Computed values

1. CaRu$_{4}$Sb$_{12}$ skutterudite: r²SCAN computed band gap 0.0 eV
2. Ba$_{4}$Nb$_{2}$O$_{9}$ (space group P321): HSE computed band gap 5.2 eV
3. TbGaTeO6 (space group P312): HSE (remark: 4f levels left out) computed band gap 5.2 eV
4. Ta$_{3}$SBr$_{7}$ (space group Cm), under uniaxial strain of +1.5% in the [010] direction: HSE06+D3(BJ) computed band gap 1.6 eV
5. PdCu8 (space group I4/mmm), -1.2% uniaxial strain along [001]: GGA-PBEsol computed band gap 0.0 eV
6. Ca2HfVO6 (space group P21/c): r2SCAN+U computed band gap 0.9 eV
7. K3FeS3 (space group P21/c): HSE computed band gap 2.9 eV
8. Sn3SiS4Se4 (space group P2/m): GW (G0W0 from r2SCAN) computed band gap 1.6 eV
9. MnSn$_{2}$Se$_{3}$ (space group Pnma): HSE computed band gap 0.8 eV
10. LiNi$_{2}$ (space group Pnma), keeping the MgNi$_{2}$ lattice: HSE computed band gap 0.0 eV
11. FePt$_{5}$ (space group C2/m): mBEEF computed band gap 0.0 eV
12. CrIr (space group Pmma): optB88-vdW computed band gap 0.0 eV
13. Li$_{2}$Ti$_{2}$CoIrGe$_{2}$ (space group P$\bar{4}$m2): r²SCAN computed band gap 1.2 eV
14. La$_{2}$MoO$_{6}$ (space group I4$_{1}$/acd): HSE computed band gap 4.0 eV; vs experimental value: optical gap = 3.65 eV (at an unstated temperature, by reflection spectroscopy, on a powder)
15. gurimite (Ba$_{3}$V$_{2}$O$_{8}$), geometry optimized with r2SCAN: DD-RSH-CAM with spin-orbit coupling computed band gap 7.2 eV; vs experimental value: optical gap = 4.0 eV (rhombohedral, fundamental absorption boundary, optical absorption)
16. Zn$_{3}$BeTe$_{4}$ (space group P$\bar{4}$3m): HSE computed band gap 2.8 eV
17. Cu$_{2}$NbSe$_{4}$ (space group P$\bar{4}$2m): HSE computed band gap 0.0 eV
18. SiO$_{2}$ (space group Pmma): HSE computed band gap 7.2 eV; vs experimental value: SiO2 (quartz, P3121): band gap = 9.0 eV (approximate)
19. C14H15NO4 (space group P-1): HSE computed band gap 3.1 eV
20. (NH$_{4}$)$_{2}$Cu(PO$_{3}$F)$_{2}$·2H$_{2}$O (space group C2/m): r2SCAN+rVV10 computed band gap 1.2 eV
21. Hf$_{2}$Sn$_{3}$Te$_{10}$ (space group P$\bar{3}$m1), (0001)-plane biaxial strain: -1%: HSE06+D3(BJ) computed band gap 0.0 eV
22. Tl$_{3}$LaPu$_{2}$S$_{6}$ (space group C2/m): HSE computed band gap 2.6 eV
23. Pb(PF$_{6}$)$_{2}$ (space group P$\bar{4}$m2): HSE computed band gap 8.1 eV
24. In$_{7}$GaSb$_{8}$ (space group P$\bar{4}$m2), under uniaxial strain of +0.8% in the [110] direction: r²SCAN computed band gap 0.0 eV
25. defect chalcopyrite HgIn$_{2}$Se$_{4}$, after r2SCAN+rVV10 structural relaxation: LC-ωPBE computed band gap 5.8 eV; vs experimental value: band gap = 1.45 eV
26. Ti2TaFe3 (space group P4/mmm): r²SCAN computed band gap 0.0 eV
27. CuOsF$_{7}$ (space group Imma): HSE computed band gap 3.3 eV
28. CsHO (space group Cmc2$_{1}$), keeping the FrHO lattice: DD-r2SCANH computed band gap 7.3 eV
29. Tl$_{2}$MnSiTe$_{4}$ (space group I$\bar{4}$2m): HSE computed band gap 1.0 eV
30. Ca3Te2Se (space group Immm): r2SCAN+rVV10 computed band gap 1.9 eV
31. LiHg2TlTe2Se2 (space group C2): DFT-LDA computed band gap 0.0 eV
32. K$_{2}$TlVTe$_{4}$ (space group I$\bar{4}$2m): r2SCAN+rVV10 computed band gap 0.9 eV